Computed values

With HSE06+D3(BJ), we obtain for cubic Mg₂Ge (using the Mg₂Si cell parameters) a computed Eg of 0.50 eV. Experiment gives unstrained Mg2Ge (Fm-3m) a band gap of 0.57 eV.
With GGA-PBEsol, we obtain for In2GaN3 (Immm) a speed of sound (shear waves, polycrystal) of 3.668 km/s and a Debye temperature from elastic wave velocities of 536.2 K.
With r²SCAN, we obtain for Cu₄Pt₄Th₃(011) surface (Immm) (remark: on (011), nearest to Pt and Th) an EFS(CH₄ dissociation, adjacent fragments, r²SCAN) of 0.17 eV.
Calculations on Ag2GeBr6 (C2/m) with r²SCAN+rVV10 yield a cell volume per atom of 27.4 A^3/atom.
With r²SCAN, we obtain for IrCu₃Ac₄O₁₂ (P1̄) a cell volume per atom of 12.7 A^3/atom.
Calculations on Mg₄Li₂GeAs₂ (P3m1) with HSE06 yield a computed Eg^dir of 1.56 eV.
Calculations on CsBF4 (F-43m) with r²SCAN yield a cell volume per atom of 18.7 A^3/atom. In experiments on CsBF4 (Pnma), the volume is 18.12 Å³/atom (diffraction).
Calculations on MnCoPrSi₂ (I4̄m2) with PET-OMat-S (machine-learned potential) yield an elastic stiffness coefficient c44 of 87.98 GPa.
Calculations on AgCdSb (F4̄3m) (using the MgAgSb cell parameters) with GGA-PBEsol yield a mean nearest-neighbour distance of 2.802 Å and a mean bond length between the Cd site and its 4 nearest neighbours of 2.802 Å.
Calculations on ScLi₃Cl₆ (C2/m) with r²SCAN yield a B0 of 23 GPa.
Calculations on tetragonal VLaO₄ with PET-OMAD-S (machine-learned potential) yield a cell volume per atom of 15.5 A^3/atom. In the lab, VLaO4 (P21/c) shows a volume of 13.91 Å³/atom (diffraction).
Calculations on PdCl₂ (P1̄) with r²SCAN+rVV10 yield a cell volume per atom of 22.4 A^3/atom. When PdCl2 (Pnnm) is measured, the volume is 23.33 Å³/atom (diffraction).
Calculations on HgIn2TaSe2 (P-6m2) with r²SCAN+rVV10 yield a magnetic moment of 0.00 μB per atom.
With GGA-PBE, we obtain for the (001) surface of RbPt2Ge2 (Fmmm) a surface formation energy of 0.24 J/m2.
Calculations on SnCaSiS₄ (Pnma) with HSE06 yield a computed Eg^dir of 2.77 eV.
Calculations on K3TlPb4O6 (R3) with HSE06 with spin-orbit coupling yield a VBM Rashba splitting coefficient calculated with HSE06 of 0.07 eV Å, an overall single-axis fraction of the CBM spin texture (HSE06) of 34 %, a difference between the minimum direct gap and the fundamental gap (HSE06+SOC) of 0.01 eV, an overall single-axis fraction of the VBM spin texture (HSE06) of 47 % and a ΔE_valley (VBM, HSE06) of 0.000 meV.